* hexagonal FeGe (P6/mmm), -1.5% uniaxial strain along [0001]: MACE-MPA-0 (machine-learned potential) volume 14.0 Å³/atom; vs measured: unstrained FeGe (P213): volume 12.89 Å³/atom (diffraction)
* Fe$_{2}$O$_{3}$ (I2$_{1}$2$_{1}$2$_{1}$): HSE06 volume 10.9 Å³/atom; vs measured: Fe2O3 (R-3c): volume 10.06 Å³/atom (diffraction)
* CaSrNI (P$\bar{6}$m2), ordered P3m1 structure with 0% unlike-atom pairs: HSE06 volume 24.8 Å³/atom
* Pb$_{2}$AgZnBa$_{2}$ (C2/m): PBEsol volume 32.2 Å³/atom
* PtMgTeO$_{6}$ (P321): HSE06 volume 10.6 Å³/atom
* alpha-V2O5 (Pmmn), +3% biaxial strain in the (100) plane: r²SCAN+rVV10 volume 12.8 Å³/atom; vs measured: unstrained V2O5 (Pmmn): volume 12.65 Å³/atom (diffraction)
* Sr2RhAu3Ge4 (P-4m2): r2SCAN volume 20.8 Å³/atom
* AlZn$_{2}$Ag$_{4}$ (Cmmm): r2SCAN volume 17.0 Å³/atom
* perovskite CaCsCl$_{3}$: PBEsol+D3(BJ) volume 29.4 Å³/atom
* CaGdGa3O7 (Cmm2): r2SCAN volume 13.4 Å³/atom
* CuSmBaTeSe$_{2}$ (Cmcm): r²SCAN+rVV10 volume 28.8 Å³/atom
* Y$_{2}$SrBaS$_{5}$ (C2/m): r2SCAN volume 26.3 Å³/atom
* Cd$_{2}$Mg$_{2}$RbAs$_{3}$ (R$\bar{3}$m): r²SCAN+rVV10 volume 26.1 Å³/atom
* In$_{3}$Ga$_{4}$P$_{5}$As$_{2}$ (R3m), biaxial ε$_{∥}$ = -1.5%, (0001) plane: PBEsol volume 22.6 Å³/atom
* VWBC (Pm): PBEsol volume 9.2 Å³/atom
* half-Heusler BiFeNb: PET-OMat-S+D3(BJ) (machine-learned potential) volume 18.2 Å³/atom